First-principles data

formula	space group	system	method	calculated band gap [eV]	measured
KPO3	Pnma, no. 62	-	hybrid DFT (HSE06)	6.69	-
Tl2SrC2O6	R-3m, no. 166	-	hybrid DFT (HSE06)	4.90	-
ordered AlP0.8Sb0.2	R3m, no. 160	-	hybrid DFT (HSE06)	0.61	-
C4H12Br6O4Ta2	P-1, no. 2	at a pressure of 1.5 GPa	HSE06+D3(BJ)	3.57	-
Pb3S2Te	P-3m1	-	MN12-SX	1.26	-
Pb2GeF8	C2/m, no. 12	-	hybrid DFT (HSE06)	6.03	-
Mg2PbSiP4	I-4	-	hybrid DFT (HSE06)	1.55	-
PbSnSi	Imm2, no. 44	-	DFT (r2SCAN)	0.00	-
GaAs5	Cc, no. 9	at a pressure of 4 GPa	HSE06+D3(BJ)	0.00	-
BeMg3N2O	P4/mmm, no. 123	-	hybrid DFT (HSE06)	2.37	-
HfTiAuCu	P4mm	-	WC	0.00	-
ilmenite-type MgGeO3	R-3	-	PBE0	6.74	MgGeO3 (Pbca): optical gap 5.68 eV (polycrystal, 295 K, diffuse reflectance)
GaZn4Pt3Sr2	P-4m2, no. 115	-	DFT (r2SCAN)	0.00	-
Mo2V	Cmcm, no. 63	-	hybrid DFT (HSE06)	0.00	-
C8H10Mn3N8O10	P21/c, no. 14	-	r2SCAN+rVV10	1.30	-
NaFe(SO4)F·2H2O	P21/m, no. 11	-	hybrid DFT (HSE06)	4.30	-